Calculated properties

According to r2SCAN, NbFeTe [F-43m, No. 216] has a magnetization M of 0.25 Bohr magnetons per atom.
At the r2SCAN level, CuLi$_{3}$O$_{2}$ [Ibam, No. 72] shows a magnetization M of 0.00 Bohr magnetons per atom.
According to HSE06, NaCrSe2 [P-3m1] (at 3 GPa) has a magnetization M of 0.75 Bohr magnetons per atom. In the lab, NaCrSe2 (R-3m) at ambient pressure shows a saturation moment per atom of 0.75 μB (single crystal, in a saturating field, 2 K, SQUID magnetometry).
At the PBEsol level, CoFe$_{2}$ [P-3m1, No. 164] shows a magnetization M of 2.27 Bohr magnetons per atom.